DFT results

monoclinic Na3RuCl7 (space group Cm) | r²SCAN+rVV10 | volume: 26.9 Å³ per atom
cubic Y8Ru3Pt21 (space group Fm-3m) | r²SCAN | volume: 17.1 Å³ per atom
orthorhombic YbAuSn (space group Imm2) | r²SCAN | volume: 23.4 Å³ per atom [expt.: volume = 23.23 Å³/atom (diffraction)]
ilmenite-type ZnSiO3 (space group R-3) | PBEsol | volume: 9.0 Å³ per atom [expt.: ZnSiO3 (C2/c): volume = 11.05 Å³/atom (diffraction)]
monoclinic K2LiCeCl6 (space group P2_1/c) | r²SCAN+U | volume: 27.8 Å³ per atom
rhombohedral Mg3ZnV2O8 (space group R-3m) | r²SCAN | volume: 10.4 Å³ per atom
trigonal ZnPtTeO6 (space group P-31c) | r²SCAN | volume: 11.3 Å³ per atom
tetragonal Cs2CuHgBr6 (space group I4/mmm) | r²SCAN+rVV10 | volume: 32.5 Å³ per atom
monoclinic Bi4ZnO9 (space group P2/c) | r²SCAN | volume: 14.4 Å³ per atom
Y4CoIr3Al4 (space group Pm) | r²SCAN | volume: 18.9 Å³ per atom
LaY3Hf4O14 (space group R-3m), -1.5% biaxial strain in the (0001) plane | PBEsol | volume: 12.8 Å³ per atom
monoclinic MgAg4Ga4 (space group C2/m) | r²SCAN | volume: 17.8 Å³ per atom
Sc4Fe7Ge6 (space group Im-3m) | r²SCAN | volume: 14.8 Å³ per atom
Cs3RbOI2 (space group Immm), +1% biaxial strain in the (001) plane | LDA | volume: 41.4 Å³ per atom
tetragonal Ni5CuAl4 (space group P4/mmm) | r²SCAN | volume: 11.6 Å³ per atom
orthorhombic V4NiB4 (space group Immm) | r²SCAN | volume: 9.2 Å³ per atom
triclinic Y3CuSe6 (space group P-1), +3% axial strain in the [001] direction | r²SCAN | volume: 25.6 Å³ per atom
tetragonal HfZr2Ir (space group I-42m) | r²SCAN | volume: 20.6 Å³ per atom
wurtzite CdS, -0.5% axial strain in the [1-100] direction | mBEEF | volume: 25.8 Å³ per atom [expt.: unstrained CdS (P63mc): volume = 25.12 Å³/atom (diffraction)]
Zr5Si0.75Pt2.25 (space group P63/mcm), random alloy | r²SCAN | volume: 19.7 Å³ per atom
monoclinic NbGa15Bi8P8 (space group C2) | r²SCAN+rVV10 | volume: 25.2 Å³ per atom
L21 DyAu2In | r²SCAN | volume: 20.8 Å³ per atom [expt.: volume = 20.40 Å³/atom (diffraction)]
tetragonal Sc2Ti2BiSb (space group I4mm) | r²SCAN | volume: 21.5 Å³ per atom
FeTaO4 (space group Pna21) | r²SCAN+U | volume: 10.9 Å³ per atom
cubic Cs4SiTe4 (space group P-43n) | r²SCAN+rVV10 | volume: 47.5 Å³ per atom [expt.: volume = 47.64 Å³/atom (293 K, diffraction)]
Y2Co5Sb2 (space group P4/mmm) | PBEsol | volume: 16.6 Å³ per atom
triclinic GeWTe3 (space group P-1) | r²SCAN+rVV10 | volume: 27.3 Å³ per atom
monoclinic Pb3S2Br2 (space group C2/m) | LDA | volume: 29.5 Å³ per atom
cubic CrIr3 (space group Pm-3m) | r²SCAN | volume: 13.8 Å³ per atom
orthorhombic CsNdHgSe3 (space group Cmcm) | HSE06 | volume: 33.6 Å³ per atom [expt.: volume = 31.80 Å³/atom (153 K, diffraction)]
orthorhombic Sr8Pd3In4N5 (space group Immm) | r²SCAN | volume: 23.4 Å³ per atom
monoclinic Cd2SnSe3S (space group Cm), +2.4% axial strain in the [001] direction | PBEsol | volume: 28.2 Å³ per atom